Simulation summary

When glassy Zr29.1Bi3Ti1.7O66.2 is calculated with r²SCAN+rVV10 (remark: a learned potential made the glass), the S_vib(300 K) is 2.33 k_B per atom and the E_ZPE is 67.0 meV atom⁻¹.

We ran r²SCAN on TmZnAl (P6_3/mmc) and found that its energy above the convex hull is 16 meV atom⁻¹, its density of states at the Fermi level is 0.60 per eV per atom, its unenhanced Sommerfeld coefficient γ is 4.20 mJ/(mol K²) and its density is 7.34 g/cm³.

We ran PBEsol+DMFT on RhNiP (F-43m) (on the lattice of CuNiP) and found that its Sommerfeld parameter γ is 3.708 mJ/(mol K²).

When TiPtAl2 (P4/mmm) is calculated with PBEsol+DMFT, the Sommerfeld parameter γ is 3.500 mJ/(mol K²).

We ran r²SCAN on Ti2AgC (R-3m) and found that its energy above the convex hull is 53 meV atom⁻¹, its cohesive energy (E_coh) is 5.49 eV/atom, its density of states at the Fermi level is 0.66 per eV per atom, its unenhanced Sommerfeld coefficient γ is 6.24 mJ/(mol K²) and its density is 6.33 g/cm³.

We ran r²SCAN on Ta4GeC2P (P-6m2) and found that its energy above the convex hull is 14 meV atom⁻¹, its cohesive energy (E_coh) is 7.48 eV/atom, its density of states at the Fermi level is 0.25 per eV per atom, its unenhanced Sommerfeld coefficient γ is 4.80 mJ/(mol K²), its density is 12.8 g/cm³ and its ΔH_f (incl. SOC) is -0.688 eV/atom.

We ran r²SCAN on LaPtP (P6_3/mmc) and found that its energy above the convex hull is 0.0 meV atom⁻¹, its cohesive energy (E_coh) is 5.88 eV/atom, its density of states at the Fermi level is 0.28 per eV per atom, its unenhanced Sommerfeld coefficient γ is 1.98 mJ/(mol K²), its density is 9.52 g/cm³ and its ΔH_f (incl. SOC) is -1.536 eV/atom.

When the Zr3PtPd2Zn3(10-10) surface (P-62m) (6.2 Å thick) is calculated with PBEsol+DMFT, the Sommerfeld parameter γ is 28.890 mJ/(mol K²).

We ran r²SCAN on ZnAs (zinc monoarsenide) (P-1) and found that its isochoric molar heat capacity at 50 K is 18.6 J/(mol K), its isochoric molar heat capacity at 100 K is 34.0 J/(mol K), its isochoric molar heat capacity at 200 K is 44.6 J/(mol K), its isochoric molar heat capacity at 298 K is 47.4 J/(mol K), its isochoric molar heat capacity at 600 K is 49.2 J/(mol K) and its isochoric molar heat capacity at 1000 K is 49.6 J/(mol K).

We ran r²SCAN on CuIn4SnS8 (R3m) and found that its isochoric molar heat capacity at 50 K is 102 J/(mol K), its isochoric molar heat capacity at 100 K is 209 J/(mol K), its isochoric molar heat capacity at 200 K is 298 J/(mol K), its isochoric molar heat capacity at 298 K is 325 J/(mol K), its isochoric molar heat capacity at 600 K is 343 J/(mol K) and its isochoric molar heat capacity at 1000 K is 347 J/(mol K).

We ran PBEsol+DMFT on Hf2Mo (I4/mmm) and found that its Sommerfeld parameter γ is 10.086 mJ/(mol K²).

We ran r²SCAN+rVV10 on NbOF3 (niobium oxytrifluoride) (Cmcm) and found that its S_vib(50 K) is 9.0 J/(mol K), its S_vib(100 K) is 32.5 J/(mol K), its S_vib(200 K) is 78.5 J/(mol K), its S_vib(298 K) is 115.0 J/(mol K), its S_vib(600 K) is 191.5 J/(mol K) and its S_vib(1000 K) is 252.5 J/(mol K).

We ran r²SCAN on SrCu2Sb2 (I4/mmm) and found that its energy above the convex hull is 49 meV atom⁻¹, its cohesive energy (E_coh) is 3.39 eV/atom, its density of states at the Fermi level is 0.35 per eV per atom, its unenhanced Sommerfeld coefficient γ is 4.10 mJ/(mol K²), its density is 6.61 g/cm³ and its ΔH_f (incl. SOC) is -0.453 eV/atom. Experimentally, SrCu2Sb2 (P4/nmm) has a Sommerfeld coefficient of 3.9 mJ/(mol K²) (below 3.5 K, by relaxation calorimetry, on a single crystal).

When FeB-type TiSi (Pnma) is calculated with r²SCAN, harmonic, at constant volume, the harmonic heat capacity C_V at 298 K (r2SCAN) is 41.6 J/(mol K). As measured, it has a heat capacity of 45.4 J/(mol K) (298 K).

When KAgV2Te2O12 (Cc) is calculated with r²SCAN+U, harmonic, at constant volume, the vibrational heat capacity C_v at 298 K from r2SCAN+U harmonic phonons is 335 J/(mol K).

When YSc3S6 (P2_1/m) is calculated with r²SCAN, the isochoric molar heat capacity at 50 K is 38 J/(mol K), the isochoric molar heat capacity at 100 K is 120 J/(mol K), the isochoric molar heat capacity at 200 K is 200 J/(mol K), the isochoric molar heat capacity at 298 K is 225 J/(mol K), the isochoric molar heat capacity at 600 K is 243 J/(mol K) and the isochoric molar heat capacity at 1000 K is 247 J/(mol K).